Calculated properties

AgNi2VS4 in P-42m, at 600 K / DFT (r2SCAN) / percentage ratio of third-order to harmonic forces under classical thermal sampling 29 / four-phonon scattering as a percentage of all scattering of heat-carrying phonons 36 / percentage of lattice thermal conductivity from wave-like tunnelling 18
Pt$_9$In$_2$Sn in P4/mmm / DFT (r2SCAN) / lightness (L*) 85 / color coordinate a* -5 / CIE b* 5 / chroma in the CIE L*a*b* colour space 7
Zr$_5$TiSi$_4$ in P4/m / DFT (PBEsol) / electrical resistivity at 300 K 38.0 μΩ·cm
Fm-3m Xe(111) on R3m InGaZnO4(11-20) / r2SCAN+rVV10 / work of separation 0.243 J/m2 / closest atomic contact across the interface 3.28 angstrom / interface dipole -0.545 eV
SrCuPS$_4$ in I$\bar{4}$ / r2SCAN+rVV10 / ⟨q$_{Bader}$⟩(Sr) 1.58 e / ⟨q$_{Bader}$⟩(Cu) 0.55 e / ⟨q$_{Bader}$⟩(P) 1.35 e / ⟨q$_{Bader}$⟩(S) -0.87 e
Al$_2$CTe in I$\bar{4}$2d / DFT (r2SCAN) / strongest IR peak position 662 cm⁻¹ / integrated intensity of the strongest infrared absorption band 1756 km/mol / sum of IR intensities 4325 km/mol / wavenumber of the highest-lying longitudinal polar phonon 775 cm⁻¹
KYbP$_2$O$_7$ in P2$_1$/c / DFT (r2SCAN) / m$_e$* (DOS) 9.9 m0 / effective conduction band density of states (300 K) 7.8e+20 cm⁻³ / energy of the next same-spin conduction band above the lowest conduction band 0.00 eV / ΔE from CBM to opposite-spin CBM 4.44 eV / m$_h$* 14 m0 / m$_{dh}$* 5.8 m0
Tl7ReP8O16F16 in C2/m / r2SCAN+rVV10 / shear modulus μ 10 GPa / Young's modulus (Y) 26 GPa
GaAl4N5 in R3m / hybrid DFT (HSE06) / theoretical smallest direct band-gap energy E$_g$,dir 4.66 eV / theoretical band gap including spin-orbit coupling 4.65 eV
Hf$_3$Pd$_4$Sb$_4$ in Pm / hybrid DFT (HSE06) / theoretical bandgap energy 0.00 eV
La$_3$AuGeS$_7$ in P6$_3$ / r2SCAN shifted to the HSE06 gap / static refractive index n(0) 2.60 / ion-clamped dielectric constant 6.78 / refractive index at a wavelength of 589 nm 2.78 / optical anisotropy Δn in the long-wavelength limit 0.055 / birefringence value (Δn) at λ = 589 nm 0.060 / Abbe value 11
Li$_3$SnTe in P4/nmm, wavelength: 555, thickness: 200 / DFT (PBEsol) / minimum plasma energy over polarizations 0.60 eV / intermediate-to-maximum principal plasma frequency ratio 1 / 555 nm reflectivity 36 % / quasi-static Q$_{LSPR}$ (−ε$_1$/ε$_2$) at 555 nm 0.00 / L* value 68 / a* 15
Ag$_2$CuIn in I4/mmm, at the lattice parameters of Pd$_2$CuIn / DFT (r2SCAN) / lowest ω$_{opt}$(Γ) (< 0 if imaginary) 126.1 cm⁻¹
InGa$_3$AsSb$_3$ in P3m1 / hybrid DFT (HSE06) / lowest ω$_{opt}$(Γ) (< 0 if imaginary) 33.43 cm⁻¹
La$_2$Co$_3$NiSi$_4$ in P$\bar{4}$m2 / DFT (r2SCAN) / free-carrier plasma frequency 2.87 eV / rms electron group velocity at E$_F$ 3.00 ×10⁵ m/s / ρλ 19.4 ×10⁻¹⁶ Ω m² / lowest plasma frequency ω$_p$ 2.78 eV / ω$_p$,max 3.03 eV / resistivity–mean free path product along the best axis 17.4 ×10⁻¹⁶ Ω m²
TaSe$_2$ in P$\bar{1}$ / r2SCAN+rVV10 / average Bader volume of Ta 13.5 Å3 / average Bader volume of Se 26.6 Å3
YMnO$_3$ in P6$_3$cm / r2SCAN+U / elastic stiffness C11 228 GPa / elastic stiffness C12 112 GPa / elastic stiffness C13 127 GPa / elastic stiffness C33 325 GPa / elastic stiffness C44 101 GPa [measured: C11 185 GPa (hexagonal, single crystal, 4 K, pulsed-echo ultrasound), C33 298 GPa (hexagonal, single crystal, 4 K, pulsed-echo ultrasound), C44 98.6 GPa (hexagonal, single crystal, 4 K, pulsed-echo ultrasound)]
CaMnOS in P6$_3$mc / DFT (r2SCAN) / average Bader volume of Ca 12.8 Å3 / average Bader volume of Mn 13.1 Å3 / average Bader volume of O 17.7 Å3 / average Bader volume of S 27.5 Å3
CaMn$_2$GeN$_4$ in Cmmm / DFT (r2SCAN) / crystallographic density D$_x$ 5.61 g/cm³ / energy above the lowest-energy combination of other phases 180 meV atom⁻¹ / cohesive energy 4.46 eV per atom / DOS at E$_F$ 0.14 per eV per atom
Sr$_2$FeAmO$_6$ in Fm$\bar{3}$m / r2SCAN+U / Fe local moment 3.86 μB / Am local moment 4.12 μB
Ga$_4$BAs$_5$ in I$\bar{4}$ / vdW-DF3-opt1 / volume 20.4 A^3/atom
MgAl$_2$HfO$_6$ in R3, at the lattice parameters of MgGa$_2$HfO$_6$ / DFT (r2SCAN) / lowest ω$_{opt}$(Γ) (< 0 if imaginary) 176.6 cm⁻¹
Na$_3$Rh(NO$_2$)$_6$ in R$\bar{3}$m / hybrid DFT (HSE06) / ion-clamped dielectric constant 2.73 / refractive index n 1.65 / birefringence 0.124 / normal-incidence reflectivity from ε$_∞$ 0.061 / electronic polarisability 23.5 Å³ per formula unit
Y$_2$C electride in R$\bar{3}$m / r2SCAN+rVV10 / net magnetization 0.10 μB per atom